{"compound": "Nb3Se4(11-20) surface", "space_group": "P63/m", "system": "outermost layer Se, subsurface Nb and, on the other side, outermost layer Se, subsurface Nb and NbSe", "method": "DFT (r2SCAN)", "mean surface energy [J/m²]": 0.73, "mean tensile surface stress averaged over directions [N/m]": 0.7}
{"compound": "xenotime YbPO4(100) surface", "system": "outermost layer O, subsurface YbPO2", "method": "DFT (r2SCAN)", "surface energy [J/m2]": 0.76}
{"compound": "AlAgZr", "space_group": "Imma", "method": "DFT (r2SCAN)", "net moment [μB/atom]": 0.37}
{"compound": "Zn3Hf", "space_group": "Pm-3m", "method": "DFT (r2SCAN)", "states at Fermi level with spin-orbit coupling [per eV per atom]": 0.56, "cohesive energy with spin-orbit coupling [eV/atom]": 2.82}
{"compound": "Nb3Si2", "space_group": "P4/mbm", "system": "at 5 gigapascals", "method": "MACE-MPA-0 (machine-learned potential)", "volume [Å³/atom]": 15.4}
{"compound": "WCs2Cl2F4", "space_group": "C2/m", "method": "r2SCAN+U+rVV10 shifted to the HSE06 gap", "refractive index at long wavelengths": 1.69, "electronic permittivity": 2.86, "refractive index at 589 nm": 1.72, "birefringence at long wavelengths": 0.115, "birefringence at 589 nm": 0.126, "onset of direct absorption at 1 per μm [eV]": 3.92}
{"compound": "Cd2PbRb2Se4", "space_group": "C2/m", "method": "PET-OMat-S+D3(BJ) (machine-learned potential)", "bulk modulus [GPa]": 26}
{"compound": "Ga2ZnCu3", "space_group": "P4/mmm", "method": "SCAN", "density of states within about 0.2 eV of the Fermi level [states/eV per atom]": 0.223}
{"compound": "tetragonal InTe", "space_group": "I4/mcm", "method": "PBE0", "remark": "doubtful", "computed widest gap near the Fermi level [eV]": 0.923, "computed gap between filled and empty levels [eV]": 0.923, "experimental value": "band gap 0.4 eV (tetragonal TlSe-type, 77 K, scanning tunnelling spectroscopy)"}
{"compound": "ZnRhF6", "space_group": "R-3", "method": "DFT (r2SCAN)", "lattice constant a [Å]": 4.960, "lattice constant c [Å]": 13.71, "density [g/cm³]": 4.816, "mean distance to the nearest neighbour [Å]": 1.935}
{"compound": "Ti6Bi7CaO24", "space_group": "P1", "method": "DFT (r2SCAN)", "magnetisation [T]": 0.024}
{"compound": "AuLaCaTe3", "space_group": "C2/m", "method": "r2SCAN+rVV10", "energy above hull [meV/atom]": 133, "cohesive energy [eV/atom]": 4.29, "density [g/cm³]": 6.63, "formation energy with spin-orbit coupling [eV/atom]": -1.318}